Crystal	Space group	Case	Method	V/N [Å^3/atom]	experimental value
Si5GeSn4	R3m	at 1 GPa	r2SCAN meta-GGA	25.6	-
NiCuTe	F-43m	-2% biaxial strain in the (001) plane	rMS-RPBEl	16.2	-
cobalt manganese gallium oxide CoMnGaO4	P4_122, tetragonal	-	r²SCAN+U	10.3	-
LaCI	C2/m	-	r2SCAN meta-GGA	29.6	-
Zr-Pt-Cu compound ZrPt2Cu2	C2/m, monoclinic	-	r2SCAN meta-GGA	15.0	-
La-Ag-Pb compound La2AgPb	Fm-3m, cubic	-	PET-OMAD-S (machine-learned potential)	29.0	-
BaZnGa2	Cmcm	-	r2SCAN meta-GGA	24.2	-
Li8OBr3Cl3	R-3m, rhombohedral	-	r2SCAN meta-GGA	18.3	-
Y2Rh6C	Fm-3m	-	r2SCAN meta-GGA	15.0	-
MgSO4	I-4	-	MS2	17.1	MgSO4 (Pnma): volume 11.30 Å³/atom (4 K, diffraction)
AuKAt4O12	C2, monoclinic	-	r2SCAN meta-GGA	15.0	-
Ti(Te1−xSex)2 (x = 0.262)	P-3m1, trigonal	chemically disordered alloy	r²SCAN+rVV10	26.2	-
cesium copper telluride CsCuTe	P6_3/mmc, hexagonal	-	r2SCAN meta-GGA	33.7	-
Al5PSb4	I-4, tetragonal	at 3 GPa	PET-OMAD-S (machine-learned potential)	25.8	-
Y-Sc-Au-Cd compound YScAu2Cd2	P4mm, tetragonal	2 + 2 superlattice	PET-OMat-S (machine-learned potential)	21.5	-
SnPb3Se2Te2	P4/mmm, tetragonal	-	GFN1-xTB (tight binding)	27.1	-